Simulation summary

compound; space group; theory; result; lab value
YIr2Si2; P4/nmm; r²SCAN with the coupling to phonons; Sommerfeld coefficient γ in r2SCAN 7.72 mJ/(mol K²); Sommerfeld coefficient 8 mJ/(mol K²) (from the heat capacity, on a polycrystal)
AlCl6Cs2Li; Fm-3m, cubic; PBEsol, harmonic; "ratio of the lowest phonon gap's upper edge to its lower (1 if there is no gap) by PBEsol 1.24; zero-point energy by PBEsol 27.1 meV per atom; vibrational entropy at 298 K by PBEsol 387 J/(mol K); harmonic heat capacity at 298 K by PBEsol 237 J/(mol K)"; -
Cd2SeTe; Cm, monoclinic; PET-OMAD-S (machine-learned potential); "mean linear thermal expansion coefficient at 300 K 4.228 10⁻⁶/K; mean Grüneisen parameter at 300 K 0.440; heat capacity at constant pressure at 300 K 97.08 J/(mol K); entropy at 298.15 K 183.44 J/(mol K)"; -
half-Heusler ScPtSb; F-43m; PET-OMAD-S (machine-learned potential); "lowest optical phonon at the zone centre (negative if imaginary) 152.4 cm⁻¹; mean linear thermal expansion coefficient at 300 K 8.562 10⁻⁶/K; mean Grüneisen parameter at 300 K 1.544; heat capacity at constant pressure at 300 K 71.79 J/(mol K); entropy at 298.15 K 105.51 J/(mol K)"; -